## orthorhombic La2PuN4 (lanthanum plutonium nitride) (Pbam)
HSE06 results
calculated band gap: 1.70 eV

## orthorhombic Li2CdSiO4 (Pmn2_1)
r2SCAN results
remark: signs depend on the cell's orientation
ions' part of the Pockels coefficient (r33): 1.12 pm/V
ions' part of the Pockels coefficient (r23): -0.66 pm/V
ions' part of the Pockels coefficient (r13): -0.76 pm/V
ions' part of the Pockels coefficient (r42): -0.39 pm/V
ions' part of the Pockels coefficient (r51): -0.26 pm/V

## amorphous Si0.7Sr0.3O1.7 on InAs
r2SCAN results
remark: a learned potential made the glass; this method failed its lab check
insulator density: 2.895 g/cm³
insulator's optical permittivity: 2.362

## monazite-type calcium selenate (P2_1/c), calculated at 300 K
r2SCAN results
lattice thermal conductivity within one 100 nm grain (a): 1.6 W/(m K)
lattice thermal conductivity within one 100 nm grain (b): 1.5 W/(m K)
lattice thermal conductivity within one 100 nm grain (c): 1.5 W/(m K)

## wurtzite cadmium telluride (P6_3mc), Hg(Cd), 1/18 substitution
PBEsol results
calculated widest gap near the Fermi level: 0.592 eV
calculated gap between filled and empty levels: 0.592 eV
experiment: CdTe (P63mc): band gap 1.47 eV (film, UV-Vis absorption)

## Pd5AgAu6 (Cmmm)
r2SCAN results
nearest neighbours (Pd–Au): 2.82 Å
nearest neighbours (Ag–Au): 2.86 Å

## CuGeF6 (P-1), at 600 K
r2SCAN results
cubic forces at classical thermal displacements percent of harmonic: 24
four phonon percent of heat carrying phonons scattering: 20
tunnelling percent of conductivity: 20

## tetragonal Ba4BiAsO (I4mm)
HSE06 results
electronic permittivity: 7.88
refractive index: 2.81
birefringence: 0.082
reflectance below the gap: 0.225
electronic polarisability: 40.8 Å³ per formula unit

## trigonal CaMg2P2 (calcium magnesium phosphide) (P-3m1)
LDA results
lowest optical phonon at the zone centre (negative if imaginary): 167.6 cm⁻¹

## orthorhombic Th3MoN6 (thorium molybdenum nitride) (Cmc2_1)
r2SCAN results
mean electron mass: 3.10 m_e

## orthorhombic Ca-Mg-Zn compound Ca3Mg4Zn4 (Immm)
r2SCAN results
wavelength (dip in reflectance): 690 nm
reflectance (dip in reflectance): 68 %

## tetragonal Ru-Ni compound Ru4Ni5 (I4/mmm)
r2SCAN results
density: 10.80 g/cm³
mean distance to the nearest neighbour: 2.537 Å
lattice constant a: 7.650 Å
lattice constant c: 3.667 Å
mean distance from the Ni site to its 12 nearest neighbours: 2.561 Å

## orthorhombic Y2ZnS4 (yttrium zinc sulfide) (Pnma), (1 2 1) slab, terminated by S over 2 S
r2SCAN results
calculated gap at face: 2.56 eV

## hexagonal Y10Ga3Sb3 (yttrium gallium antimonide) (P-62m), neutral Ga(i), 32-site supercell
vdW-DF2 results
density of states within about 0.4 eV of the Fermi level: 0.854 states/eV per atom

## hexagonal lanthanum chloride
r2SCAN+rVV10 shifted to the HSE06 gap results
refractive index at 589 nm (across c): 1.90
refractive index at 589 nm (along c): 1.94
experiment: refractive index 1.9 (hexagonal)

## rhombohedral Ba3W2O9 (barium tungsten oxide) (R-3c), H(i), optimal growth conditions for forming the defect
r2SCAN with HSE06 band edges results
formation energy with Fermi level at valence band top (charge +1): -2.08 eV
formation energy with Fermi level at valence band top (charge -1): 5.59 eV